Computed values

Rb₂Se₂O₇ (C2/c) by r2SCAN => shear modulus 10.4 GPa, Young's modulus 27.0 GPa, Poisson ratio 0.30, density 3.66 g/cm³, hydrostatic bulk modulus 21.7 GPa, universal anisotropy index 1.0
MnCo2Ge (Fm-3m) by r2SCAN => net magnetic moment 1.26 μB per atom [expt.: saturation moment per atom 1.23 μB (Heusler)]
monolayer bismuth oxychloride stacked on monolayer PtSSe by r2SCAN+rVV10 => binding energy 12.5 meV/Å², spacing 3.38 Å, interface dipole -0.0700 eV
LaN₂ (I4/mmm) by PBEsol => lowest optical phonon at the zone centre (negative if imaginary) 97.68 cm⁻¹
tribarium tungstate (Ba₃WO₆) (R-3) by r2SCAN => elastic constant (C11) 129 GPa, elastic constant (C12) 66.3 GPa, elastic constant (C13) 71.5 GPa, elastic constant (C33) 115 GPa, elastic constant (C44) 17.2 GPa, elastic constant (C14) -1.6 GPa
KSbS₂ (C2/c) by HISS => computed band gap by HISS 2.52 eV, computed excess of the least direct gap over the band gap by HISS 0.03 eV [expt.: band gap 1.67 eV (polycrystal, 300 K, database entry flagged as not calculated)]
Ag₆BiBr₁₂ (R-3) by r2SCAN+rVV10 => states at the Fermi level 0.73 per eV per atom
beta-KFeSiO₄ by r2SCAN+U => mean Bader basin volume (K) 20.2 Å³, mean Bader basin volume (Fe) 9.8 Å³, mean Bader basin volume (Si) 2.8 Å³, mean Bader basin volume (O) 17.9 Å³
CsPbNpO6 (Imma) by r2SCAN shifted to the HSE06 gap => computed onset above band gap 0.63 eV, onset of direct absorption at 10 per μm 3.18 eV, direct absorption at 589 nm 0.00 per μm, efficiency of an ideal solar cell 0.5 μm thick by direct absorption 5.5 %
Sr₃RhO₅ (Pmc2₁) by r2SCAN => computed least direct gap 0.95 eV
HfTaCo (Fmmm) by r2SCAN => states at the Fermi level per eV per atom of its element (Hf 5d) 0.79, states at the Fermi level per eV per atom of its element (Ta 5d) 0.63, states at the Fermi level per eV per atom of its element (Co 3d) 0.69
P4/nmm PrOBr(001) on P63/mmc WSe2(0001) by r2SCAN+rVV10 => work of separation 0.245 J/m², shortest distance across 3.72 Å, interface dipole -0.0790 eV
C₃H₄N₃ORbS₃ (P-1) by r2SCAN+rVV10 => bulk modulus 19 GPa
fcc platinum(100)/cubic lead titanate (100) interface by r2SCAN+rVV10 (remark: this method failed a lab check: work of separation) => work of separation 1.95 J/m²
Ti₄V₃Co₅ (Amm2) by r2SCAN => plasma frequency 2.21 eV, rms Fermi velocity 1.59 ×10⁵ m/s, resistivity times mean free path 16.9 ×10⁻¹⁶ Ω m², lowest plasma frequency 1.66 eV, highest plasma frequency 2.74 eV, resistivity times mean free path along best axis 11.1 ×10⁻¹⁶ Ω m²
AuRhO₂ (R-3m) by PBEsol (remark: doubtful) => mean electronic relative permittivity 15.74, long-wavelength refractive index (mean over directions) 3.968